Within r2SCAN, the AlHg2KTe4(10-10) surface [P3_121] is found to have an E_surf of 0.22 J/m².
Within r²SCAN+rVV10, Cs4CaCd3Br12 [Im-3m] is found to have a calculated band-gap energy of 2.41 eV.
Within HSE06, a (100) slab of CuPd2Ca2 (thickness: approx. 7 Å, indexing: ordered cell, substitution: Ba for outermost Ca) is found to have an E_vac − EF of 2.38 eV.
Ir3NiCa2Sb4 [P-4m2] was studied in r2SCAN, where its unscreened Drude plasma energy equals 3.87 eV, its lowest principal unscreened plasma frequency equals 2.09 eV, its lowest volume plasmon energy Ep equals 16.99 eV, its plasmonic quality factor −ε1/ε2 at 633 nm equals 0.31, its fraction of incident sunlight absorbed by an opaque specimen equals 43 % and its daylight transmission at 10 nm thickness equals 41 %.
cubic potassium metatantalate was studied in PBEsol, where its mean high-frequency relative permittivity equals 5.452, its n∞ (orientational average) equals 2.335 and its ne − no equals 0.000. In the lab, KTaO3 (Pm-3m) shows an electronic permittivity of 4.3 (single crystal, infrared reflectivity) and a refractive index of 2.24 (cubic perovskite, at 633 nm, 298 K).
Within optB86b-vdW, GaTaO4 [C2/m] is found to have a calculated direct band gap of 4.451 eV.
Mg2TeS [P3m1] was studied in r²SCAN+rVV10, where its shear modulus equals 15.8 GPa, its E equals 42.6 GPa, its Poisson's ratio equals 0.35, its crystal density equals 3.14 g/cm3, its bulk modulus B equals 46.3 GPa and its elastic anisotropy (universal index) equals 0.20.
Al4InNP4 [R3m] was studied in HSE06, where its calculated direct band gap equals 0.499 eV.
Fm-3m VN(100) on top of Fm-3m PbS(100) was studied in r²SCAN+rVV10 (remark: this method failed a lab check: work of separation), where its interface separation energy equals 0.909 J/m².
Within r²SCAN with HSE06 band edges, N on C's site in SiC [P3m1] (site 1a at 0 0 0.55, in the growth that favours it most) is found to have a formation energy at the VBM for charge state +1 of -1.32 eV and a formation energy at the VBM for charge state 0 of 1.27 eV.
Within r²SCAN+rVV10, cinnabar-type mercury(II) selenide is found to have an upper limit of the phonon spectrum of 233 cm^-1, a highest zone-center longitudinal optical phonon frequency of 231 cm^-1, an average phonon frequency of 103 cm^-1, a Debye temperature from the mean phonon frequency of 198 K, a largest gap in the vibrational density of states (VDOS) of 35 cm^-1 and a ZPVE of 19.2 meV atom⁻¹. In the lab, HgSe (F-43m) shows a zone-centre LO phonon of 163 cm⁻¹ (298 K) and a Debye temperature of 151 K.
Within r²SCAN+rVV10, KSrScBr6 [P-31c] is found to have a V/N of 35.1 Å³/atom.
MnRhPtAl [F-43m] was studied in HSE06, where its frequency of the lowest Γ-point optical mode (negative values denote imaginary frequencies) equals 161.0 cm^-1.
Within r²SCAN with HSE06 band edges, Ag on Bi's site in Ag2BiSbSe4 [Imma] (remark: further charges may be stable) is found to have a (0/1-) charge transition level above the VBM of 0.00 eV, a (0/1-) charge transition level below the CBM of 0.66 eV, a (1-/2-) charge transition level above the VBM of 0.00 eV and a (1-/2-) charge transition level below the CBM of 0.66 eV.
Within HSE06+SOC, electron carriers in Hg2Cr2O8·H2O [C2/c] is found to have a maximum S²σ/τ at 300 K of 14 ×10¹⁰ W/(m K² s), a maximum S²σ/τ at 600 K of 16 ×10¹⁰ W/(m K² s) and a maximum S²σ/τ at 900 K of 17 ×10¹⁰ W/(m K² s).
Within r2SCAN, NiFe3Nb2 [P6_3/mmc] is found to have a maximum spin moment within an atomic sphere of 2.40 μ_B.